According to GGA-PBEsol, Pt2AgB (#160) has a formation energy of -0.09 eV per atom.

According to r2SCAN meta-GGA, Ti3Mo2Rh (#123) has a formation energy of -0.36 eV per atom.

At the r²SCAN+rVV10 level, Cs2NpSe3 (C2/m) shows a formation energy of -1.59 eV per atom.

At the r2SCAN meta-GGA level, CaYPt2 (#63) shows a formation energy of -1.14 eV per atom.

At the DFT-LDA level, CoRh2Pt (#119) (remark: doubtful: it includes the strain energy of another functional's geometry) shows a formation energy of 0.04 eV per atom.

At the HSE06 hybrid DFT level, HfV2Rh9 (#164) shows a formation energy of -0.63 eV per atom.

At the r2SCAN meta-GGA level, NbCoNi4 (#216) shows a formation energy of -0.15 eV per atom.

According to HSE06 hybrid DFT, C14 NbMn2 has a formation energy of 0.16 eV per atom. In the lab, it shows a formation enthalpy of -45.04 kJ/mol (C14 Laves, MgZn2-type, 298 K, drop isoperibolic calorimetry in Ni bath).

At the r²SCAN+rVV10 level, Zn5O8H8Br6 (P-1) shows a formation energy of -1.10 eV per atom.

At the r2SCAN meta-GGA level, Y5Al3C4 (#12) shows a formation energy of -0.39 eV per atom.

At the r2SCAN meta-GGA level, TiWN3 (#63) shows a formation energy of -0.92 eV per atom.

At the r²SCAN+D3 level, Tl2TeI6 (#14) shows a formation energy of -0.43 eV per atom.

At the PET-MAD-S 1.6 (machine-learned potential) level, In2AlGaS4 (#8) shows a formation energy of -0.81 eV per atom.

According to GGA-PBEsol, Ga2AlBAs4 (R3m) has a formation energy of -0.12 eV per atom.

At the r²SCAN+rVV10 level, Hg2Sn (#225) shows a formation energy of 0.12 eV per atom.

At the r²SCAN+rVV10 level, SrOsSi (#129) shows a formation energy of -0.44 eV per atom.